Computed values

compound & space group & case & functional & calculated bandgap energy [eV] & measured \\
\hline
Cu$_8$Pt & P$\bar{3}$m1, no. 164 & - & r2SCAN & 0.00 & - \\
mercury oxide & R3m, no. 160 & - & HSE06 & 0.00 & HgO (montroydite, Pnma): band gap = 1.9 eV \\
NbPdRu$_2$ & P4/mmm, no. 123 & - & r2SCAN & 0.00 & - \\
Ag$_2$LaSn$_2$ & I4/mmm, no. 139 & - & r2SCAN & 0.00 & - \\
Mg$_6$S$_2$SeTe$_3$ & P3m1, no. 156 & - & GW (G0W0@HSE06) & 3.29 & - \\
AsKOSr$_2$ & P4/mmm, no. 123 & - & r2SCAN+rVV10 & 1.03 & - \\
sodium beryllate & Fmmm, no. 69 & - & HSE06 & 4.73 & - \\
P$_2$SrZn$_2$ & P$\bar{3}$m1, no. 164 & - & DD-RSH-CAM with spin-orbit coupling & 1.58 & band gap = 1.7 eV (powder, diffuse reflectance) \\
Cl$_8$K$_2$Sn$_3$ & C2/m, no. 12 & - & HSE06 & 3.75 & - \\
AcF$_6$Rb$_2$ & Immm, no. 71 & - & HSE06 & 0.37 & - \\
tin(IV) sulfide & R$\bar{3}$m, no. 166 & under uniaxial strain of +2.4% in the [1$\bar{1}$00] direction & LDA (VWN) & 0.97 & unstrained SnS2 (2H polytype, hexagonal layered, P-3m1): band gap = 2.48 eV (single crystal, 0 K, FTIR optical absorption) \\
La$_3$RuSn & Pm$\bar{3}$m, no. 221 & at 2 GPa & LDA (VWN) & 0.00 & - \\